Compound; Symmetry; System; Theory; Remark; Result; experiment
MgIr8; I4/mmm; -; r2SCAN; -; "5d orbital population per Ir atom (occupied states) 7.9; occupied Ir 5d band center relative to the Fermi level -3.76 eV"; -
LaIr2In2 (100); I4/mmm; 8.6 Å thick; PBEsol; -; surface energy 1.2 J m⁻²; -
Rb2PbHBr5; Cmc21; -; r2SCAN+rVV10; -; "EFG Vzz (Pb) -16.3 ×10²¹ V/m²; Pb-site field-gradient asymmetry parameter 0.43; EFG Vzz (H) 1.73 ×10²¹ V/m²; H-site field-gradient asymmetry parameter 0.03; modulus of the hydrogen nuclear quadrupole coupling e²Qq/h 0.119 MHz; position of the highest-frequency peak in the hydrogen NQR spectrum 0.090 MHz"; -
Cd2GeP4; Pnma; Se-for-P substitution, 4c site (0.1, 0.25, 0.96), most favorable growth conditions for this defect; r2SCAN with HSE06 band edges; -; formation energy with the Fermi level at midgap 0.71 eV; -
HfSiOx glass (Hf:Si = 69:31); -; -; r2SCAN+rVV10; "a learned potential made the glass; this method failed its lab check; its conductivities tend to be low"; "Allen–Feldman thermal conductivity κAF at T = 100 K 0.341 W/m-K; Allen–Feldman thermal conductivity κAF at T = 150 K 0.462 W/m-K; Allen–Feldman thermal conductivity κAF at T = 200 K 0.553 W/m-K; Allen–Feldman thermal conductivity κAF at T = 250 K 0.620 W/m-K; Allen–Feldman thermal conductivity κAF at T = 400 K 0.735 W/m-K; Allen–Feldman thermal conductivity κAF at T = 500 K 0.773 W/m-K"; -
ErCu4Au; F-43m; -; r2SCAN; -; atomic volume 14 A^3/atom; -
monoclinic Y2SiO5(11-1) covered by monoclinic As2Te3(100); -; -; r2SCAN+rVV10; -; "work of separation per unit area 0.34 J m⁻²; shortest distance across the interface 2.73 Å; interface dipole 0.34 eV"; -
Sr3SeO6; P21/c; T = 300 K; r2SCAN; -; "κph 1.7 W/m-K; isotopically pure κph 1.7 W/m-K; phonon thermal conductivity for a grain size of 100 nm 1.5 W/m-K; lattice contribution to the thermal diffusivity 0.72 mm²/s; volumetric specific heat at constant volume 2.37 MJ/(m³ K); heat-capacity-weighted anharmonic phonon linewidth as a percentage of frequency 3.6"; -
PtPb; P63/mmc; on the r2SCAN structure; RPA; -; heat of formation -0.3 eV atom⁻¹; formation enthalpy = -0.36 eV per atom (by direct synthesis calorimetry)
Ca2Pd5Ga4; Fmmm; -; r2SCAN; -; "Re(ε) at 633 nm -7.8; imaginary part of the relative permittivity at 633 nm 12"; -
La3Rh4Sb4; Immm; -; r2SCAN; -; "Bader partial charge averaged over La sites 1.58 e; Bader partial charge averaged over Rh sites -0.83 e; Bader partial charge averaged over Sb sites -0.35 e"; -
CsAmPS4; P21/m; -; r2SCAN+rVV10; -; effective mass of electrons 0.67 m₀; -
Sc3Ir2CuAl3; P-62m; 193Ir Mössbauer spectroscopy; r2SCAN; -; Ir isomer shift δ (vs. Ir metal) 1.90 mm/s; -
Sc3NbCo4; P4/mmm; -; BEEF-vdW; -; net magnetization 0.3 μB/atom; -
Sc3Al; Pm-3m; in the Sc3Sn lattice; HSEsol; -; "elastic constant C44 51.14 GPa; Voigt-Reuss-Hill Poisson ratio ν_VRH 0.212; longitudinal wave velocity of the polycrystalline aggregate 6.177 km s⁻¹; isotropic aggregate VS 3.733 km s⁻¹; θD^el 435.7 K"; -
YInO3; P63cm; Cl on O's site, site 6c at 0.36 0 0.44; r2SCAN with HSE06 band edges; further charges may be stable; "E(0/+) - E_VBM 3.53 eV; E_CBM - E(0/+) 0.03 eV"; -